Simulation summary

IrLa3Sb (space group Pnma, #62), Ir-193 Mossbauer data | r2SCAN+rVV10 | isomer shift against Ir metal (Ir): 3.41 mm/s
Pd5CaSi (space group P4/mmm, #123) | r²SCAN | states at the Fermi level per eV per atom of its element (Ca 3d): 0.22 | states at the Fermi level per eV per atom of its element (Pd 4d): 0.094 | states at the Fermi level per eV per atom of its element (Si 3p): 0.24
ZnMg3O4 (space group Cmmm, #65), at 4 GPa | GGA-PBEsol | lowest optical phonon at the zone centre (negative if imaginary): 162.7 cm⁻¹ | mean lattice thermal conductivity at 300 K: 22.42 W/(m K) | mean lattice thermal conductivity at 300 K with a single isotope of each element: 23.46 W/(m K)
Al6ZrSc2 (space group P6/mmm, #191) | r²SCAN | mean Bader basin volume (Sc): 12.1 Å³ | mean Bader basin volume (Zr): 16.6 Å³ | mean Bader basin volume (Al): 20.3 Å³
Ac2PrCs3O6 (space group C2/m, #12) | HSE (remark: 4f levels left out) | calculated least direct gap: 3.85 eV | calculated band gap with spin-orbit coupling: 3.64 eV | calculated least direct gap with spin-orbit coupling: 3.64 eV
AlZnNiCo (space group P4mm, #99) | r²SCAN | shear modulus: 88.6 GPa | Young's modulus: 224 GPa | Poisson ratio: 0.26 | density: 7.51 g/cm³ | hydrostatic bulk modulus: 158 GPa | universal anisotropy index: 1.6
GaPdMgLi(110) surface (space group F-43m, #216), slab: large | RPBE | adsorption energy of OH by RPBE: -1.51 eV
Y2C (10-14) [R-3m]/MgGeP2 (101) [I-42d] interface | r2SCAN+rVV10 | shortest distance across: 1.79 Å | interface dipole: -0.88 eV
Li6Rb5B11O22 (space group C2, #5) | r2SCAN with spin–orbit coupling | valence spin splitting: 1 meV | conduction spin splitting: 0.00 meV
Al2PAs (space group P3m1), +3% uniaxial strain along [0001] | r²SCAN | energy relative to the unstrained cell: 9.452 meV/atom | uniaxial stress, positive in tension: 4.654 GPa
LaAuSe2 (space group Pnnm) | vdW-DF | calculated band gap: 1.8 eV
MnZnS2 (space group R3m, #160) | r²SCAN | energy above hull: 16 meV/atom | cohesive energy: 3.69 eV/atom | density: 3.74 g/cm³
Bi5AuBa2 (space group I4mm, #107) | r2SCAN+rVV10 | field gradient Vzz (Ba): 3.93 ×10²¹ V/m² | field gradient's asymmetry (Ba): 0.30 | quadrupole coupling size (Ba): 22.4 MHz | highest NQR line (Ba): 11.4 MHz
A15 SnNb3 | LDA | elastic constant C33: 244 GPa | elastic constant C44: 36.8 GPa | elastic constant C66: 36.8 GPa [observed: C44 39.6 GPa (300 K)]
BiScB2O6 (space group R-3, #148) | r²SCAN | calculated least direct gap: 4.36 eV | calculated band gap with spin-orbit coupling: 3.40 eV
BiSb3S6 (space group Pmn2_1, #31) | r2SCAN+rVV10 | magnetic moment: 0.0 μB/atom